DFT results

the gadolinium iridium silicide GdIr₂Si₂ (P4/nmm) was studied in r²SCAN, where its atomic volume equals 16.7 A^3/atom.
WPdP8 (P-31c) was studied in r²SCAN, where its E_form equals -0.26 eV per atom.
Within PBEsol with the coupling to phonons, the Cs-Pt-Pb compound CsPtPb (P2₁/m) is found to have a γ of 4.85 mJ/(mol K²).
Within DD-r2SCANH with spin-orbit coupling, the zinc beryllium telluride ZnBe₃Te₄ (I-42m) is found to have a DD-r²SCANH direct–fundamental gap difference E_g,dir − E_g of 0.00 eV.
Within PBEsol, NaSbF6 (Fm-3m) (at 6 GPa) (remark: doubtful) is found to have a hole eff. mass (directional harmonic avg.) of 3.735 mₑ.
alpha-aluminum was studied in PBEsol, where its bulk modulus K equals 83 GPa. Experimentally, it has a bulk modulus of 75.2 GPa (isothermal).
Within r²SCAN, calcium peroxide (CaO₂) (P2/c) is found to have a density ρ of 3.21 g/cm^3 and a cohesive energy of the solid of 4.75 eV per atom. In the lab, CaO2 (I4/mmm) shows a density of 3.23 g/cm³.
body-centered cubic molybdenum was studied in PBE, where its atomic volume equals 15.8 A^3/atom. When it is measured, the volume is 15.57 Å³/atom (diffraction).
Within HSE06, the calcium yttrium sulfide Ca₂Y₂S₅ (Cmcm) is found to have a calculated band gap E_g of 2.53 eV.
Within r2SCAN+rVV10, the thallium iron sulfide TlFe₃S₃ (P-3) is found to have a density ρ of 5.78 g/cm^3, a ΔE vs. competing phases of 48 meV per atom and a cohesive energy of the solid of 4.21 eV per atom.
the cadmium mercury selenide CdHgSe₂ (P-4m2) was studied in PET-OMAD-S (machine-learned potential) (remark: without LO-TO splitting), where its highest Γ-point phonon frequency equals 180 cm-1.
K2NiF4-type barium orthostannate (under 3 GPa) was studied in PBEsol, where its calculated band gap E_g equals 2.94 eV.
Within HSE06, gamma-lanthanum metaborate is found to have an E_form of -2.88 eV per atom.
Within PBEsol, the Ag-Cu-Sn compound AgCuSn (F-43m) is found to have a wavenumber of the lowest-lying optical phonon at the Brillouin zone centre (negative if imaginary) of 121.4 cm-1, a dimensionless electron–phonon coupling λ_el-ph of 0.351 and a 300 K electron mean free path of 15.07 nm.
Within PBE with independent particles and HSE06's gap, at 589 nm, monoclinic dysprosium oxide (C2/m) (gap: HSE06, wavelength: 589, thickness: 500) (remark: 4f levels left out) is found to have a sub-direct-gap refractive index n(589 nm) of 2.04 and a birefringence Δn at 589 nm for a photon energy below the direct gap of 0.042.
Within r²SCAN, As2 Ga4 P1 Sb1 (Cm) is found to have an E_form of -0.38 eV per atom.